[r2SCAN] Co₃Ni₄Rh₂ (C2/m): volume per atom = 11.5 Å³ per atom
[MS0] C (Fd-3m): volume per atom = 5.6 Å³ per atom [experiment: volume = 5.67 Å³/atom (323 K, diffraction)]
[r2SCAN] Fe₂AlGe (Pm3̄m): volume per atom = 12.0 Å³ per atom
[r2SCAN+U] BaMn(SO₄)₂ (C2/m): volume per atom = 14.6 Å³ per atom
[r2SCAN+rVV10] K₆AlTe₄Cl (P6₃mc): volume per atom = 35.3 Å³ per atom
[r2SCAN] Ag₃Sn₆As (P4̄): volume per atom = 28.6 Å³ per atom
[r2SCAN+rVV10] NdCl₃·6H₂O (P2/c): volume per atom = 11.2 Å³ per atom [experiment: volume = 11.48 Å³/atom (100 K, diffraction)]
[r2SCAN] Ti₁₂AlCd₃P₂ (P6̄): volume per atom = 17.1 Å³ per atom
[r2SCAN+rVV10] BaSi₄O₉ (C2): volume per atom = 11.3 Å³ per atom
[r2SCAN] Y₂AuO₄ (I4/mmm): volume per atom = 13.6 Å³ per atom
[PBEsol] Ni2Al3 (P63/mmc): volume per atom = 14.5 Å³ per atom
[r2SCAN+rVV10] Ba2AlSiP (P21/m): volume per atom = 32.1 Å³ per atom
[r2SCAN+rVV10] RbMnPS₄ (I4/mcm): volume per atom = 30.1 Å³ per atom
[PET-OMAD-S (machine-learned potential)] ordered MoSi₀.₅Ge₀.₅ (Amm2): volume per atom = 14.5 Å³ per atom
[r2SCAN+rVV10] Pd2SeBr2 (I41/amd): volume per atom = 33.0 Å³ per atom
[PBEsol] epsilon-tantalum nitride (P6̄2m), (0001)-plane biaxial strain: +1.6%: volume per atom = 11.5 Å³ per atom [experiment: unstrained TaN (P-62m): volume = 11.34 Å³/atom (diffraction)]
[r2SCAN+rVV10] Ti2Te3 (P21/m): volume per atom = 25.6 Å³ per atom
[PET-MAD-S 1.6+D3(BJ) (machine-learned potential)] InBN₂ (P4̄m2): volume per atom = 9.9 Å³ per atom
[r2SCAN+rVV10] Ca₂PbCl₆ (P3̄1m): volume per atom = 28.7 Å³ per atom
[r2SCAN] MgAl₂O₄ (magnesium aluminate) (R3̄m): volume per atom = 10.4 Å³ per atom [experiment: MgAl2O4 (Fd-3m): volume = 9.87 Å³/atom (diffraction)]
[PET-OMAD-S (machine-learned potential)] PNO (Cc): volume per atom = 12.8 Å³ per atom
[r2SCAN] Sr₂Cu₃O₅ (Cmmm), ε_[100] = +0.8%, uniaxial: volume per atom = 13.2 Å³ per atom
[r2SCAN] YPtAg (Cmcm): volume per atom = 20.4 Å³ per atom
[r2SCAN] Ta₆VW (I4/mmm): volume per atom = 17.3 Å³ per atom